First-principles data

r2SCAN run on orthorhombic YMg₄Co [Pmma, No. 51] finished: product of resistivity and electron mean free path along the least favourable axis = 42.4 ×10⁻¹⁶ Ω m², current spin polarisation P = 47 %
optB86b-vdW run on cubic MoCr₂ [Fd3̄m, No. 227], neutral molybdenum vacancy (V_Mo), 24-atom cell, Mo-rich finished: formation energy E_f = 3.45 eV
r2SCAN with HSE06 band edges run on orthorhombic Mg₂GeO₄ [Imma, No. 74], oxygen interstitial (Oᵢ) finished: (+1/0) level relative to the valence band maximum = 1.26 eV, donor ionization energy (+1/0) = 3.67 eV, (0/-2) level relative to the valence band maximum = 3.28 eV, (0/-2) level's depth below the conduction band minimum = 1.64 eV
r2SCAN+rVV10 and r2SCAN run on hexagonal La₃AgSnSe₇ [P6₃, No. 173] finished: electron polaron coupling constant α = 1.43, electron polaron binding energy = 33 meV, polaron effective mass m*p (electron) = 1.1 m₀, αh = 1.31, hole-polaron binding energy Eb = 30 meV, polaron effective mass mp* (holes) = 0.80 m₀
DD-RSH-CAM with spin-orbit coupling run on delafossite AgAlO2 [R-3m] finished: computed bandgap energy = 3.48 eV; vs experimental value: band gap 3.2 eV (3-layer polytype, powder, diffuse reflectance)
HSE06 run on monoclinic C₇H₁₁N₃O₄ [P2₁, No. 4] finished: computed direct band gap = 5.54 eV, computed electronic band gap Eg with SOC included = 5.52 eV
r2SCAN run on tetragonal Y₂Cu₃Ag [P4mm, No. 99] finished: product of resistivity and electron mean free path along the least favourable axis = 25.4 ×10⁻¹⁶ Ω m²
r2SCAN run on Ca5Ag5Zn2 [C2/m] finished: Ca 3d projected DOS at the Fermi level (states/eV per Ca atom) = 0.51, Ag 4d projected DOS at the Fermi level (states/eV per Ag atom) = 0.029, Zn 3d projected DOS at the Fermi level (states/eV per Zn atom) = 0.005